First-principles data

hexagonal MoVS2Se2 in No. 187
functional: r²SCAN+D3(BJ)
lattice parameter along the a axis: 3.242 angstrom
c-axis length: 12.48 angstrom
mass per unit volume: 5.394 g/cm3
average nearest-neighbor distance: 2.443 angstrom

orthorhombic Zr2O in No. 58
functional: DFT-r2SCAN
lattice parameter along the a axis: 5.163 angstrom
cell parameter along the b axis: 5.739 angstrom
c-axis length: 3.217 angstrom
mass per unit volume: 6.915 g/cm3
average nearest-neighbor distance: 2.288 angstrom

monoclinic Rb3KCd2Pb2 in No. 6
functional: DFT-PBEsol
lattice parameter along the a axis: 7.051 angstrom
cell parameter along the b axis: 6.605 angstrom
c-axis length: 7.187 angstrom
mass per unit volume: 4.798 g/cm3
average nearest-neighbor distance: 3.334 angstrom
conventional-cell β: 104.9 degrees

high-temperature GeS2
functional: rVV10
lattice parameter along the a axis: 6.805 angstrom
cell parameter along the b axis: 16.347 angstrom
c-axis length: 11.183 angstrom
interaxial angle β: 91.31 degrees
observed: a = 6.695, b = 16.037, c = 11.423 Å (monoclinic layered, single crystal, 300 K, single-crystal X-ray diffraction, on the paper's own axes)